DFT results

Formula & Space group & Method & κ$_{lat}$ along the a axis at room temperature from the phonon Boltzmann equation in r2SCAN [W/(m K)] & Component of the lattice thermal conductivity tensor along b at room temperature (DFT-r2SCAN, BTE) [W/(m K)] & Lattice thermal conductivity κ$_L$ in the c direction at room temperature from the phonon BTE with the r2SCAN functional [W/(m K)] & Cutoff MFP giving half of the total lattice thermal conductivity at room temperature by the BTE with the r2SCAN meta-GGA [nm] & Directionally averaged lattice thermal conductivity κ$_l$ at room temperature for a monoisotopic composition (Peierls–Boltzmann equation, r2SCAN) [W/(m K)] & 4-phonon to total scattering rate ratio for heat-carrying modes (phonon BTE, r2SCAN, 300 K) [%] & experimental value \\
\hline
pyrite-type MgSe$_2$ & - & r²SCAN+rVV10 & 7.39 & 7.39 & 7.39 & 42.0 & 7.99 & 10.0 & - \\
TlSe-type InTlTe$_2$ & - & r²SCAN+rVV10 & 0.31 & 0.31 & 1.00 & 3.8 & 0.54 & 29.0 & thermal conductivity 0.5 W/(m K) (295 K) \\
ferroelectric LiTaO3 & R3c & r2SCAN meta-GGA & 5.95 & 5.95 & 8.29 & 20.1 & 6.75 & 7.0 & thermal conductivity 4.4 W/(m K) (298 K) \\
Zn$_{17}$Cd$_3$O$_{20}$ & P$\bar{4}$ & r2SCAN meta-GGA & 12.80 & 12.80 & 12.58 & 105.2 & 13.38 & 10.3 & - \\
Cd$_3$HgTe$_4$ & P$\bar{4}$3m & r²SCAN+rVV10 & 1.24 & 1.24 & 1.24 & 14.3 & 1.25 & 37.0 & - \\